calcite-type VBO3 in R-3c | r2SCAN+U | ∂E<sub>g</sub>/∂p -6.7 meV/GPa | calculated band gap volume deformation potential 1.32 eV | calculated change in the smallest direct energy gap per unit volumetric strain 1.23 eV | volume scaling exponent of the magnetic moment 0.15 | K 198 GPa
MFM-300(V) (C<sub>16</sub>H<sub>8</sub>O<sub>10</sub>V<sub>2</sub>) | r2SCAN+rVV10 | calculated direct gap E<sub>g</sub>^dir 1.01 eV
Au8 Ba3 in #71 | DFT-r2SCAN | ε<sub>2</sub>^inter(0.5 eV) 49 | ε<sub>2</sub>^inter(0.75 eV) 32 | ε<sub>2</sub>^inter(1 eV) 24 | ε<sub>2</sub>^inter(1.25 eV) 19 | ε<sub>2</sub>^inter(1.5 eV) 19 | ε<sub>2</sub>^inter(2 eV) 10
Nb7 Ta1 Te16 Ti2 in #187, double counting: fixed, bands: r2scan, kelvin: 600 | r2SCAN+DMFT at 600 K with a fixed double counting | magnetic-ion character at the poorer band edge in DMFT, set to 0 if gapless or if a wide band determines the gap 0.00 %
amorphous Ta0.6Al0.4O2.1 on 4H-SiC | dielectric-dependent PBE0 (remark: a learned potential made the glass) | calculated E<sub>g</sub> of the dielectric 6.37 eV
hexagonal zirconium(10-11)/cubic magnesium oxide (100) interface | r2SCAN+rVV10 | minimum interfacial distance 2.29 angstrom | interface dipole 2.20 eV
ordered Sn<sub>0.5</sub>Si<sub>0.5</sub>Se<sub>2</sub> in #112 | r2SCAN and r2SCAN+rVV10 | refractive index for light polarized perpendicular to the c axis 2.618 | refractive index for polarisation parallel to the c-axis 2.653
hexagonal zirconium(0001)/monoclinic gallium(III) sulfide (010) interface | r2SCAN+rVV10 | minimum interfacial distance 2.50 angstrom
Au2 Ca2 Ga3 in #12 | DFT-r2SCAN | C46 -2.3 GPa
Ag1 Au1 Te2 in #123 | DFT-r2SCAN | atomic volume 24.3 Å³ per atom
CuZnSn2As4 in I-4 | r2SCAN+rVV10 | Zn NQCC (absolute value) 1.09 MHz | position of the highest-frequency peak in the zinc NQR spectrum 0.327 MHz | EFG tensor eigenvalue V<sub>zz</sub> for As -14.9 ×10²¹ V/m² | EFG asymmetry (As) 0.56 | As NQCC (absolute value) 112 MHz | position of the highest-frequency peak in the arsenic NQR spectrum 59.0 MHz
cubic zirconium oxysulfide (100)/cubic strontium titanate (100) interface, lattice match 2 | r2SCAN+rVV10 | work of separation (WoS) 2.45 J m-2 | minimum interfacial distance 1.91 angstrom | interface dipole -0.879 eV
Nb2 Si2 Ti1 in #127, Si-site Ge (Ge<sub>Si</sub>), site fraction 1/12 | r2SCAN-L | DOS within ~0.4 eV of E<sub>F</sub> 0.372 states/eV per atom
Co3 In1 La6 in #11 | DFT-r2SCAN | E<sub>f</sub> -0.05 eV atom⁻¹
Ga3 Rh2 Sr1 in #63 | DFT-r2SCAN | K<sub>0</sub> 102 GPa
Al8 La1 Zn3 in #156, same cell size and shape as Mg<sub>3</sub>LaAl<sub>8</sub> | r2SCAN+SOC | DOS within ~0.4 eV of E<sub>F</sub> 0.429 states/eV per atom
Pd1 Sn1 Zr1 in #186 | DFT-PBEsol | isotropic aggregate V<sub>P</sub> 4.777 km s⁻¹ | transverse acoustic velocity v<sub>T</sub> in polycrystalline form 2.572 km s⁻¹ | θ<sub>D</sub>^el 316.8 K
Bi1 Ca1 O6 Sm1 Sr1 in #2 | DFT-r2SCAN (remark: 4f levels left out) | hull distance 14 meV atom⁻¹ | density 6.55 g/cm³ | ΔE<sub>f</sub> with SOC -2.573 eV atom⁻¹
Ga3AlN4 in P-43m, electrons | HSE06+SOC | thermoelectric power (TEP) at 900 K with doping of 1e+18 per cubic centimetre -454 μV K⁻¹ | thermoelectric power (TEP) at 900 K with doping of 1e+19 per cubic centimetre -260 μV K⁻¹ | thermoelectric power (TEP) at 900 K with doping of 1e+20 per cubic centimetre -100 μV K⁻¹
CuSiO<sub>3</sub> (copper metasilicate) in #51 | PBEsol+DMFT (remark: not the ground state) | largest paramagnetic-state d-shell local moment at long times 0.856 μ_B | max. instantaneous d moment 0.937 μ_B
Cd1 Cu2 Pb1 S3 Se1 in #1 | DFT-PBEsol | calculated energy band gap 0.00 eV
Pnma SrV2O6(100) on C2/m AlNbO4(001) | r2SCAN+rVV10 | work of separation (WoS) 0.29 J m-2 | minimum interfacial distance 1.99 angstrom | interface dipole -0.66 eV
Cu4 Se5 Si2 Te1 in #8 | DFT-PBEsol | shear modulus (VRH average) 29.73 GPa | modulus of elasticity (Hill average) 78.41 GPa | Poisson's ratio (Hill) 0.319 | isotropic aggregate V<sub>P</sub> 4.525 km s⁻¹ | transverse acoustic velocity v<sub>T</sub> in polycrystalline form 2.334 km s⁻¹ | θ<sub>D</sub>^el 281.5 K
Ti2CoGe2 in C2/m | DFT-r2SCAN | DOS at the Fermi level 0.67 per eV per atom
defect chalcopyrite zinc aluminum selenide, Zn-site Li (Li<sub>Zn</sub>), in the growth regime where the defect forms most readily | r2SCAN with HSE06 band edges (remark: further charges may be stable) | formation energy for E<sub>F</sub> in the middle of the band gap -0.01 eV
Ag1 Au2 I1 Se3 Te1 in #8 | vdW-DF3-opt2 (remark: doubtful: it relaxed to a cell whose proportions differ from the given one's by over 8%) | calculated energy band gap 0.54 eV
Co1 Si1 Ta1 in #216 | DFT-r2SCAN | frequency of the lowest Γ-point optical mode (negative values denote imaginary frequencies) 268.9 cm^-1 | orientation-averaged phonon thermal conductivity at 300 K 34.15 W/m-K | Tr(κ<sub>L</sub>)/3 at 300 K with zero isotopic mass variance 34.30 W/m-K
Al1 Ca6 Zn2 in #71 | DFT-r2SCAN | C11 46.0 GPa | C12 17.2 GPa | C13 18.8 GPa | C22 48.3 GPa | C23 20.2 GPa | C33 45.7 GPa
As4 K2 Si1 Zn3 in #21, temperature: 300, mass of: Zn, mass: 9.0 | Boltzmann equation in r2SCAN, with Zn's mass set to 9 | coherence fraction κ<sub>C</sub>/(κ<sub>P</sub> + κ<sub>C</sub>) at 300 K from r2SCAN BTE calculations with one element's mass modified 13.05 % | four-phonon scattering fraction for heat-carrying modes at 300 K from the Boltzmann transport equation with r2SCAN and an altered atomic mass for one element 16.3 % | phonon MFP at 50% κ<sub>L</sub> accumulation at 300 K from the r2SCAN BTE with the atomic mass of one element modified 9.0 nm | a-axis lattice thermal conductivity κ<sub>lat</sub> at 300 K with mass substitution on one element (r2SCAN, phonon BTE) 2.62 W/m-K | b-direction κ<sub>ph</sub> at 300 K from the Peierls–Boltzmann equation at the r²SCAN level, with one element assigned a different atomic mass 0.83 W/m-K | c-axis lattice thermal conductivity at 300 K from the Boltzmann transport equation in r2SCAN with the atomic mass of one element altered 2.59 W/m-K
SO<sub>2</sub> (sulphur dioxide) in #4 | G0W0+BSE | binding energy of the first direct exciton 3.280 eV | energy of the lowest optically active exciton 3.964 eV | refractive index at λ = 589 nm from the Bethe–Salpeter equation 1.567; vs expt.: SO2 (Aea2): refractive index = 1.48 (film, at 670 nm, 85 K, two-angle laser interferometry)
LiNbO3-type zinc metastannate | DFT-PBEsol | elastic shear modulus 76 GPa | Young's modulus of elasticity 201 GPa
Mo<sub>0.75</sub>W<sub>0.25</sub>Te<sub>2</sub>/MoTeSe bilayer | HSE06 with r2SCAN's spin-orbit shift | calculated energy gap of MoTeSe 1.592 eV | calculated energy gap of Mo<sub>0.75</sub>W<sub>0.25</sub>Te<sub>2</sub> 1.328 eV